Crystal	Space group	Case	Theory	Volume [Å³/atom]	expt.
CdSnSSe	Pmm2	-	rVV10	25.5	-
beta-CoGa	-	ε_[001] = -1%, uniaxial	DFT (PBEsol)	11.6	unstrained CoGa (Pm-3m): volume = 11.92 Å³/atom (diffraction)
Zr3Si2	P4/mbm	-	SG4	18.2	-
BaNb4O6	P4/mmm	-	DFT (r2SCAN)	13.1	-
NaCl-type CdSe	-	-1% biaxial strain parallel to (001)	DFT (r2SCAN)	22.8	unstrained CdSe (P63mc): volume = 28.05 Å³/atom (diffraction)
Na2CdTeS	P3m1	-	r2SCAN+rVV10	25.8	-
Hf4NbN4	I4/m	-	DFT (r2SCAN)	12.6	-
InGaSbAs	Cm	under 2 GPa pressure	SevenNet-l3i5 (machine-learned potential)	28.6	-
Ce4OS6	P63mc	-	DFT (r2SCAN)	22.1	-
LiFeAs2O7	C2	-	r2SCAN+U	11.7	-
Co2V2Se3S3	P-1	(2+2) SL	DFT (PBEsol)	15.5	-
CdInGaSe2Te2	C2	at 4 GPa	MACE-MPA-0 (machine-learned potential)	29.1	-
CuNiZn2Ge	P2/c	2 + 2 superlattice	DFT (r2SCAN)	13.9	-
K5ThF9	Cmc21	-	DFT (r2SCAN)	17.6	volume = 18.11 Å³/atom (diffraction)
CrO2Cl2	P21	at 0.5 GPa	rev-vdW-DF2	20.1	-
Ba2LuBiO6	C2/m	-	SCAN	15.5	-